Simulation summary

* hexagonal PbAgTm (P-62m, No. 189): r²SCAN bulk modulus K 76 GPa
* ScV2B6 (P6/mmm), P6/mmm order with 42% unlike pairs: PET-OMat-S (machine-learned potential) bulk modulus K 237 GPa
* monoclinic SrAl2O4 (strontium monoaluminate) (P2_1/m, No. 11): rigid-ion Morse (force field) bulk modulus K 153 GPa
* rhombohedral Ir2RhCoLa6 (R3, No. 146): r²SCAN bulk modulus K 53 GPa
* monoclinic RuCo5La4 (C2/m, No. 12): r²SCAN bulk modulus K 61 GPa
* orthorhombic SnSc5 (Cmmm, No. 65): r²SCAN bulk modulus K 65 GPa
* monoclinic Fe2VNbSb2 (Pm, No. 6): r²SCAN bulk modulus K 123 GPa
* trigonal AlNbTiC (P-3m1, No. 164): r²SCAN bulk modulus K 166 GPa [experiment: AlNbTiC (alloy, P63/mmc): bulk modulus = 183 GPa (synchrotron XRD in diamond anvil cell)]
* tetragonal In3CuPd4 (P4/mmm, No. 123): r²SCAN bulk modulus K 142 GPa
* monoclinic Ga2Sr3P4 (C2/c, No. 15): r²SCAN bulk modulus K 54 GPa
* cubic Co2TaMg (Fm-3m, No. 225): r²SCAN bulk modulus K 173 GPa
* monoclinic MgZn5S6 (C2/m, No. 12): SevenNet-0 (machine-learned potential) bulk modulus K 80 GPa
* tetragonal W4Co2O11Te2 (I4/mmm, No. 139): r²SCAN bulk modulus K 129 GPa
* cubic MnTa (Pm-3m, No. 221): r²SCAN bulk modulus K 254 GPa
* MgGaAlTe2Se2 (P1): r2SCAN+rVV10 bulk modulus K 35 GPa
* hexagonal Sc3Se4O12F (P6_3, No. 173): r²SCAN bulk modulus K 56 GPa
* Fe5Co3 (Cmmm): r²SCAN bulk modulus K 203 GPa
* Ga2Te3Se2 (C2/m): PET-OMAD-S+D3(BJ) (machine-learned potential) bulk modulus K 32 GPa
* orthorhombic Ca2Fe2O5 (dicalcium ferrite) (Ima2, No. 46): r2SCAN+U bulk modulus K 137 GPa
* wurtzite aluminium nitride: PET-OMAD, Reuss's bound at 300 K, on a structure that the potential relaxed and DFT didn't bulk modulus K 187 GPa [experiment: bulk modulus = 202 GPa (wurtzite)]
* tetragonal Al4PtIr3Y2 (P-4m2, No. 115): r²SCAN bulk modulus K 151 GPa
* monoclinic ordered ScHf0.5Zr0.5N2 (P2/m, No. 10): r²SCAN bulk modulus K 240 GPa
* rhombohedral PtBi6PbI12 (R-3, No. 148): r2SCAN+rVV10 bulk modulus K 14 GPa
* tetragonal CoRh2Nb (P4/mmm, No. 123): r²SCAN bulk modulus K 267 GPa
* BiMg2O2(PO4) (Cmcm): r²SCAN bulk modulus K 97 GPa
* FeRh3Al2 (P4/mmm): SevenNet-l3i5 (machine-learned potential) bulk modulus K 128 GPa
* trigonal NaSr3YP3O12F (P-3, No. 147): r²SCAN bulk modulus K 82 GPa
* cubic TlEr (Pm-3m, No. 221): r²SCAN bulk modulus K 64 GPa
* Ti3GeC2 (P63/mmc): r²SCAN bulk modulus K 188 GPa [experiment: bulk modulus = 197 GPa (powder, diamond-anvil X-ray diffraction)]
* alpha-aluminium oxide hydroxide: rev-vdW-DF2 bulk modulus K 153 GPa [experiment: bulk modulus = 145.3 GPa (ultrasonics by Haussühl)]
* Hf2Pd2AlBi (I-42d): r²SCAN bulk modulus K 125 GPa
* cubic HgTb (Pm-3m, No. 221): r²SCAN bulk modulus K 74 GPa